Simulation summary

* Au2CuPdIn3Sn (Pm), 2 + 2 superlattice: PET-OMAD-S (machine-learned potential) Hill-averaged shear modulus G_H 14.45 GPa, VRH-averaged elastic modulus E 41.05 GPa
* fcc strontium: DFT-PBE Hill-averaged shear modulus G_H 6.15 GPa, VRH-averaged elastic modulus E 15.74 GPa, second-order elastic constant C11 15.26 GPa, second-order elastic constant C12 10.32 GPa, second-order elastic constant C44 11.11 GPa, VRH Poisson's ratio 0.281 [expt.: shear modulus 6.03 GPa (α (A1), 298 K), Young's modulus 15.7 GPa (fcc, 300 K, annealed), C11 14.7 GPa (single crystal, 298 K), C12 9.9 GPa (single crystal, 298 K), C44 9.9 GPa (from measured phonon spectra), Poisson's ratio 0.28 (α (A1), 298 K)]
* antifluorite dipotassium monosulfide: DFT-PBEsol Hill-averaged shear modulus G_H 10.16 GPa, VRH-averaged elastic modulus E 26.22 GPa, second-order elastic constant C11 36.79 GPa, second-order elastic constant C12 12.81 GPa, second-order elastic constant C44 9.10 GPa, VRH Poisson's ratio 0.290
* NiPtCu2 (I4/mmm): MACE-MPA-0 (machine-learned potential) Hill-averaged shear modulus G_H 58.65 GPa, VRH-averaged elastic modulus E 157.6 GPa, second-order elastic constant C11 208.8 GPa, second-order elastic constant C12 155.7 GPa, second-order elastic constant C13 144.3 GPa, second-order elastic constant C33 202.8 GPa
* wurtzite mercury(II) selenide: DFT-PBEsol Hill-averaged shear modulus G_H 13.99 GPa, VRH-averaged elastic modulus E 38.44 GPa, second-order elastic constant C11 71.07 GPa, second-order elastic constant C12 45.11 GPa, second-order elastic constant C13 36.16 GPa, second-order elastic constant C33 81.51 GPa [expt.: HgSe (F-43m): shear modulus 14.8 GPa (isotropic average of measured elastic constants)]
* wurtzite InN (P63mc), +1.2% biaxial strain in the (0001) plane: DFT-PBEsol Hill-averaged shear modulus G_H 54.39 GPa, VRH-averaged elastic modulus E 142.8 GPa, second-order elastic constant C11 207.0 GPa, second-order elastic constant C12 97.33 GPa, second-order elastic constant C13 83.13 GPa, second-order elastic constant C33 201.9 GPa [expt.: InN (P63mc): C11 225 GPa (film, grazing-incidence inelastic x-ray scattering), C13 108 GPa (film, grazing-incidence inelastic x-ray scattering), C33 265 GPa (film, grazing-incidence inelastic x-ray scattering); unstrained InN (wurtzite, P63mc): C12 104 GPa (300 K)]
* MgZn2O3 (P3m1): DFT-PBEsol Hill-averaged shear modulus G_H 41.04 GPa, VRH-averaged elastic modulus E 112.0 GPa, second-order elastic constant C11 214.2 GPa, second-order elastic constant C12 109.8 GPa, second-order elastic constant C13 90.85 GPa
* rock-salt thallium monochloride (Fm-3m): DFT-PBEsol Hill-averaged shear modulus G_H 7.56 GPa, VRH-averaged elastic modulus E 20.48 GPa, second-order elastic constant C11 51.28 GPa, second-order elastic constant C12 9.56 GPa, second-order elastic constant C44 3.21 GPa [expt.: TlCl (CsCl type, Pm-3m): shear modulus 9.24 GPa (300 K, Hill average from single-crystal constants, ultrasonic pulse); TlCl (Pm-3m): Young's modulus 24 GPa]
* ordered Cs0.25Na0.75I (Pm-3m): DFT-PBEsol Hill-averaged shear modulus G_H 6.22 GPa, VRH-averaged elastic modulus E 16.18 GPa, highest Γ-point phonon frequency of the simulation cell 128.8 cm^-1, VRH Poisson's ratio 0.301, longitudinal wave velocity of the polycrystalline aggregate 2.470 km s⁻¹, transverse elastic wave velocity in the polycrystal 1.317 km s⁻¹
* 2H-zinc monosulfide: WC Hill-averaged shear modulus G_H 32.74 GPa, VRH-averaged elastic modulus E 87.88 GPa, second-order elastic constant C11 135.3 GPa, second-order elastic constant C12 74.76 GPa, second-order elastic constant C13 62.07 GPa [expt.: shear modulus 33.3 GPa (single crystal), Young's modulus 87.3 GPa (single crystal), C11 124 GPa (wurtzite (2H), single crystal, 298 K), C12 60 GPa (single crystal, ultrasonic), C13 50.9 GPa]
* wurtzite ZnSe (P63mc): PET-OMAD-S (machine-learned potential) Hill-averaged shear modulus G_H 29.04 GPa, VRH-averaged elastic modulus E 75.70 GPa, second-order elastic constant C11 106.1 GPa, second-order elastic constant C12 49.11 GPa, second-order elastic constant C13 36.73 GPa, second-order elastic constant C33 120.3 GPa [expt.: ZnSe (F-43m): shear modulus 28.5 GPa (polycrystal), Young's modulus 67.2 GPa (polycrystal, 298 K, chemical vapour deposited)]
* aluminium arsenide, -0.75% equibiaxial strain in (110): DFT-PBEsol Hill-averaged shear modulus G_H 39.66 GPa, VRH-averaged elastic modulus E 101.2 GPa, strain-induced change in total energy 1.226 meV per atom, average in-plane stress (tensile positive) -1.122 GPa, VRH Poisson's ratio 0.276 [expt.: unstrained AlAs (F-43m): shear modulus 42.4 GPa, Young's modulus 116 GPa; unstrained AlAs (zincblende, F-43m): Poisson's ratio 0.3]
* Pd2Ni2GeSi3 (Pm): MACE-MPA-0 (machine-learned potential) Hill-averaged shear modulus G_H 63.83 GPa, VRH-averaged elastic modulus E 167.6 GPa
* B2 CaCd (Pm-3m): MACE-MPA-0 (machine-learned potential) Hill-averaged shear modulus G_H 17.75 GPa, VRH-averaged elastic modulus E 43.75 GPa, second-order elastic constant C11 42.20 GPa, second-order elastic constant C12 19.74 GPa, second-order elastic constant C44 24.13 GPa, VRH Poisson's ratio 0.232
* YLuTa2O8 (P2): SevenNet-l3i5 (machine-learned potential) Hill-averaged shear modulus G_H 46.81 GPa, VRH-averaged elastic modulus E 117.2 GPa, VRH Poisson's ratio 0.251, longitudinal wave velocity of the polycrystalline aggregate 4.135 km s⁻¹, transverse elastic wave velocity in the polycrystal 2.383 km s⁻¹, elastic-constant Debye temperature T_D 338.1 K
* ordered Ge1.5Si1.5N4 (R-3m): PET-OMAD-S (machine-learned potential) Hill-averaged shear modulus G_H 207.3 GPa, VRH-averaged elastic modulus E 494.5 GPa, second-order elastic constant C11 585.1 GPa, second-order elastic constant C12 131.2 GPa, second-order elastic constant C13 88.76 GPa, second-order elastic constant C33 625.8 GPa
* ordered Ta0.25Nb0.75P (C2): DFT-PBEsol Hill-averaged shear modulus G_H 120.6 GPa, VRH-averaged elastic modulus E 303.2 GPa, highest Γ-point phonon frequency of the simulation cell 414.4 cm^-1, mixing energy relative to NbP and TaP in the I41md structure -1.057 meV per atom, VRH Poisson's ratio 0.257, longitudinal wave velocity of the polycrystalline aggregate 6.873 km s⁻¹
* ScInN2 (P-4m2), +2% biaxial strain in the (001) plane: DFT-PBEsol Hill-averaged shear modulus G_H 43.68 GPa, VRH-averaged elastic modulus E 118.1 GPa, second-order elastic constant C11 223.0 GPa, second-order elastic constant C12 80.69 GPa, second-order elastic constant C13 118.6 GPa
* lead ferrotantalate (P4/mmm): PET-OMat-S (machine-learned potential) Hill-averaged shear modulus G_H 78.21 GPa, VRH-averaged elastic modulus E 201.7 GPa, second-order elastic constant C11 309.4 GPa, second-order elastic constant C12 101.0 GPa, second-order elastic constant C13 97.70 GPa, second-order elastic constant C33 237.3 GPa
* mercury(II) telluride (F-43m): PET-OMAD-S (machine-learned potential) Hill-averaged shear modulus G_H 8.77 GPa, VRH-averaged elastic modulus E 24.40 GPa, second-order elastic constant C11 42.62 GPa, second-order elastic constant C12 34.94 GPa, second-order elastic constant C44 15.09 GPa, highest Γ-point phonon frequency of the simulation cell 130.7 cm^-1 [expt.: shear modulus 14.7 GPa, Young's modulus 39.4 GPa (290 K, Hill average from single-crystal stiffnesses), C11 53.6 GPa (zinc blende, 300 K), C12 36.6 GPa (cubic), C44 22.2 GPa]
* ordered Ge0.5Si4.5C (Pm): PET-OMAD-S (machine-learned potential) Hill-averaged shear modulus G_H 66.84 GPa, VRH-averaged elastic modulus E 166.2 GPa
* NaCu3S2 (C2/m): PET-MAD-S 1.6 (machine-learned potential) Hill-averaged shear modulus G_H 17.04 GPa, VRH-averaged elastic modulus E 45.82 GPa, VRH Poisson's ratio 0.344, longitudinal wave velocity of the polycrystalline aggregate 3.915 km s⁻¹, transverse elastic wave velocity in the polycrystal 1.907 km s⁻¹, elastic-constant Debye temperature T_D 251.0 K
* distrontium germanide (Pnma): DFT-PBEsol Hill-averaged shear modulus G_H 17.29 GPa, VRH-averaged elastic modulus E 43.40 GPa, VRH Poisson's ratio 0.255, longitudinal wave velocity of the polycrystalline aggregate 3.532 km s⁻¹, transverse elastic wave velocity in the polycrystal 2.025 km s⁻¹
* ScCu2 (I4/mmm): PET-OMAD-S (machine-learned potential) Hill-averaged shear modulus G_H 46.88 GPa, VRH-averaged elastic modulus E 122.9 GPa, second-order elastic constant C11 134.4 GPa, second-order elastic constant C12 102.4 GPa, second-order elastic constant C13 80.95 GPa, second-order elastic constant C33 178.9 GPa